Simulation summary

| Compound | Space group | Functional | Remark | Result | observed |
|---|---|---|---|---|---|
| Pd3In | - | r2SCAN | - | relative formation volume -10.1 %; heat of formation (ΔH_form) -197.6 kJ/mol; energy relative to competing phases -30.8 kJ/mol; tensile modulus 141 GPa; B0 161 GPa; modulus of rigidity (G) 52 GPa | - |
| In2Ni8Se | P4/mmm, tetragonal | r2SCAN | - | distance to the convex hull 94 meV per atom; atomisation energy per atom 4.12 eV/atom; Fermi-level density of states 0.43 per eV per atom; bare Sommerfeld coefficient 11.1 mJ/(mol K²); D_calc 9.17 g cm⁻³ | - |
| delafossite RhCuO2 | - | r2SCAN, harmonic | - | ratio of upper to lower edge energy of the lowest-energy phonon gap with the r2SCAN meta-GGA (taken as 1 if gapless) 1.23; zero-point vibrational energy (ZPVE) from the r2SCAN meta-GGA 69.1 meV per atom; DFT (r2SCAN) vibrational entropy at T = 298 K 79.2 J/(mol K) | - |
| PtRh4La2As3 | P-4m2, tetragonal | r2SCAN | - | distance to the convex hull 103 meV per atom; atomisation energy per atom 5.32 eV/atom; Fermi-level density of states 0.43 per eV per atom; bare Sommerfeld coefficient 10.2 mJ/(mol K²); D_calc 9.90 g cm⁻³; formation enthalpy with spin-orbit coupling -0.923 eV/atom | - |
| In6Tb11Ge4 | I4/mmm, tetragonal | r2SCAN | - | distance to the convex hull 0.0 meV per atom; Fermi-level density of states 0.40 per eV per atom; bare Sommerfeld coefficient 19.9 mJ/(mol K²); D_calc 8.36 g cm⁻³ | - |
| Pd3Cu | Pm-3m | r2SCAN | - | constant-volume heat capacity at 50 K 30.8 J/(mol K); constant-volume heat capacity at 100 K 68.4 J/(mol K); constant-volume heat capacity at 200 K 90.0 J/(mol K); constant-volume heat capacity at 298 K 95.2 J/(mol K); constant-volume heat capacity at 600 K 98.8 J/(mol K); constant-volume heat capacity at 1000 K 99.2 J/(mol K) | - |
| CoZr2 | Immm, orthorhombic | r2SCAN | - | distance to the convex hull 75 meV per atom; atomisation energy per atom 5.51 eV/atom; Fermi-level density of states 0.98 per eV per atom; bare Sommerfeld coefficient 6.93 mJ/(mol K²); D_calc 7.07 g cm⁻³ | CoZr2 (I4/mcm): Sommerfeld coefficient = 27.99 mJ/(mol K²) (at a low temperature, by calorimetry) |
| C54 TiSi2 | - | r2SCAN | - | distance to the convex hull 23 meV per atom; atomisation energy per atom 5.20 eV/atom; Fermi-level density of states 0.35 per eV per atom; bare Sommerfeld coefficient 2.49 mJ/(mol K²); D_calc 4.12 g cm⁻³ | Sommerfeld coefficient = 3.36 mJ/(mol K²) (face-centred orthorhombic, single crystal, low-temperature heat capacity), density = 4.08 g/cm³ (X-ray density, X-ray diffraction) |
| Rh2OS2 | P3_221, trigonal | PET-MAD, harmonic, on a structure that the potential relaxed and DFT didn't | - | upper-to-lower edge frequency ratio of the lowest phonon band gap (machine-learning potential, 1 if no gap) 1.12; zero-point energy from a machine-learned potential 59.7 meV per atom; vibrational entropy at 298 K by a learned potential 97.0 J/(mol K) | - |
| Pd4Zr2HfSb4 | I-42m, tetragonal | r2SCAN | - | phonon contribution to the entropy (T = 50 K) 42 J/(mol K); phonon contribution to the entropy (T = 100 K) 141 J/(mol K); phonon contribution to the entropy (T = 200 K) 297 J/(mol K); phonon contribution to the entropy (T = 298 K) 399 J/(mol K); phonon contribution to the entropy (T = 600 K) 586 J/(mol K); phonon contribution to the entropy (T = 1000 K) 726 J/(mol K) | - |
| Sc4Cu3Au | Pmmm | r2SCAN | - | distance to the convex hull 12 meV per atom; atomisation energy per atom 4.32 eV/atom; Fermi-level density of states 0.64 per eV per atom; bare Sommerfeld coefficient 12.00 mJ/(mol K²); D_calc 6.69 g cm⁻³; formation enthalpy with spin-orbit coupling -0.427 eV/atom | - |
| amorphous Hf50W27Ba23 oxide | - | r2SCAN+rVV10 | a learned potential made the glass | vibrational contribution to the entropy at 300 K 2.78 k_B per atom; phonon zero-point energy 66.2 meV per atom | - |
| Sr2PdGa7 | P-4m2 | r2SCAN | - | distance to the convex hull 22 meV per atom; atomisation energy per atom 3.30 eV/atom; Fermi-level density of states 0.31 per eV per atom; bare Sommerfeld coefficient 7.3 mJ/(mol K²); D_calc 6.23 g cm⁻³ | - |
| Ba12Hf6Zr5TiO36 | Pmmm | r2SCAN, harmonic | - | ratio of upper to lower edge energy of the lowest-energy phonon gap with the r2SCAN meta-GGA (taken as 1 if gapless) 1.02; zero-point vibrational energy (ZPVE) from the r2SCAN meta-GGA 52.5 meV per atom; DFT (r2SCAN) vibrational entropy at T = 298 K 1518 J/(mol K) | - |
| Mo6ZrP4 | P-6m2, hexagonal | PBEsol+DMFT | - | Sommerfeld constant 17.70 mJ/(mol K²) | - |
| InNbHf2 | P4/mmm, tetragonal | PBEsol+DMFT | - | Sommerfeld constant 8.672 mJ/(mol K²) | - |